Computed values

Within DD-r2SCANH+SOC, KAgPbF6 (P312, no. 149) is found to have a theoretical minimum vertical band gap of 6.009 eV.
Within r2SCAN+rVV10, Ca5As4 (Cmce, no. 64) (temp. 600 K) is found to have a third-order force as a percentage of the second-order force for classical thermal displacements of 27, a percentage of the inverse lifetime of heat-carrying phonons due to four-phonon collisions of 10 and a percentage of κ_lat carried by phonon coherences of 31.
Within HSE06@PBE, a sheet of In3GaTe4 (uniaxial Δa/a_0 = +0.75%, with a the shortest lattice vector) is found to have a theoretical minimum vertical band gap of 1.923 eV.
Within r²SCAN, HgZn3O4 (Pmn21, no. 31) is found to have a gravimetric heat capacity (T = 300 K) of 0.360 J g⁻¹ K⁻¹.
Within OFR2, MgLa3Y2 (P4/mmm, no. 123) ([110] axis strained by +1.5%, remaining dimensions unchanged) is found to have a density of states N(E) averaged over approximately E_F ± 0.2 eV of 1.490 states/eV per atom, a strain energy of 1.074 meV per atom and a stress along the uniaxial loading direction (positive for tension) of 0.771 GPa.
Cu2CdSiTe2S2 (C2) was studied in HSE06, of the electrons alone, at long wavelengths, where its optical anisotropy Δn equals 0.096 and its RI equals 2.729.
BaCdOSe (P63mc, no. 186) ((0001) in-plane biaxial strain of +1.5%) was studied in GGA-PBEsol, where its strain energy equals 3.160 meV per atom and its avg. in-plane stress (+ = tension) equals 1.411 GPa.
Within r²SCAN, MgSi2B12 (Aem2, no. 39) is found to have a theoretical E_g (direct) of 2.43 eV.
K2SrNi(NO2)6 (Fm-3) was studied in r2SCAN+U, where its K_0 equals 38 GPa.
Within r²SCAN, Ti5TaC6 (C2/m, no. 12) is found to have a total magnetic moment per atom of 0.00 μB/atom.
NiGa2 (Fm-3m, no. 225) was studied in r²SCAN, where its elastic modulus c11 equals 173 GPa, its elastic modulus c12 equals 98.1 GPa and its elastic modulus c44 equals 49.2 GPa.
Within r²SCAN, YScPt2Ga4 (Amm2, no. 38) is found to have a CIE 1976 lightness of 78, an a* coordinate in CIELAB color space of 2, a CIELAB b* (+ yellow, − blue) of 2 and a colour coordinate C* (CIELAB) of 2.
Within r2SCAN + spin-orbit coupling, NbFeB2 (Pnma) is found to have a Nb orbital moment for magnetization along the b axis of -0.002 Bohr magnetons, a Fe orbital moment for magnetization along the b axis of 0.046 Bohr magnetons and an orbital contribution to the Nb magnetic moment with spins oriented along the a axis of 0.001 Bohr magnetons.
Within r²SCAN, the (1 0 0) BaRh2Ge4S6 surface (Pbca, no. 61) is found to have a surface formation energy of 0.76 J/m^2.
Electrons in InBF4 (Pnma, no. 62) was studied in r2SCAN + spin-orbit coupling, where its absolute Seebeck coefficient S(T = 300 K) at doping level N = 1e+18 cm⁻³ equals -525 μV/K, its absolute Seebeck coefficient S(T = 300 K) at doping level N = 1e+19 cm⁻³ equals -329 μV/K, its absolute Seebeck coefficient S(T = 300 K) at doping level N = 1e+20 cm⁻³ equals -148 μV/K and its absolute Seebeck coefficient S(T = 300 K) at doping level N = 1e+21 cm⁻³ equals -47 μV/K.
Holes in cinnabar (HgS) (P3221, no. 154) was studied in r2SCAN + spin-orbit coupling, where its absolute Seebeck coefficient S(T = 900 K) at doping level N = 1e+18 cm⁻³ equals 761 μV/K, its absolute Seebeck coefficient S(T = 900 K) at doping level N = 1e+19 cm⁻³ equals 563 μV/K, its absolute Seebeck coefficient S(T = 900 K) at doping level N = 1e+20 cm⁻³ equals 365 μV/K and its absolute Seebeck coefficient S(T = 900 K) at doping level N = 1e+21 cm⁻³ equals 172 μV/K.
Within r2SCAN+U, CsNp2F8 (C2/m, no. 12) is found to have an average Bader volume of Cs of 32.0 Å^3, an average Bader volume of Np of 16.7 Å^3 and an average Bader volume of F of 14.7 Å^3.
orthorhombic Cr7C3 was studied in GGA-PBE, where its a equals 4.503 Å, its b lattice parameter equals 6.899 Å and its c-axis length equals 12.072 Å. When it is measured, a = 4.526, b = 7.01, c = 12.142 Å (diffraction, on the paper's own axes).
Within linear response in r2SCAN, Ni2TaAl (Fm-3m, no. 225) is found to have a r2SCAN electron-phonon coupling strength of 0.86.
Within r²SCAN, pyrochlore-type Pd2In2O7 is found to have a phonon cutoff frequency of 738 1/cm, a phonon band centre of 385 1/cm, a T_D derived from the average phonon frequency of 739 K, a largest phonon DOS gap of 65 1/cm, a zero-point energy correction of 71.6 meV per atom and a heat capacity per unit mass at constant volume and 298 K of 0.365 J g⁻¹ K⁻¹.
La2Rh3Ge (P63/mmc, no. 194) was studied in MACE-MPA-0 (machine-learned potential), where its E_f equals -0.82 eV per atom.
Ca3Pd4Sn2 (C2/m, no. 12) was studied in r²SCAN, where its atomic volume equals 22.7 Å³/atom.
Within r2SCAN + spin-orbit coupling, LaTaON2 (Fmmm, no. 69) (remark: The undoped crystal's own electrons and holes change the coefficient by 10 μV/K or more up to 10¹⁹ per cm³ at 900 K, and the second set's often at heavier doping and lower temperature too. Those values hang on the gap, and on giving electrons and holes the same relaxation time. r2SCAN usually makes a gap too narrow. HSE06 gives these bands a gap of 1.60 eV) is found to have an undoped Seebeck coefficient at 600 K of -458 μV/K and an undoped Seebeck coefficient at 900 K of -322 μV/K.
a-ZrO2 with a Rh metal gate was studied in r²SCAN (remark: a learned potential made the glass), where its work function of the metal surface exposed by separating the interface equals 4.78 eV and its work of adhesion W_ad for rigid separation equals 1.79 J/m^2.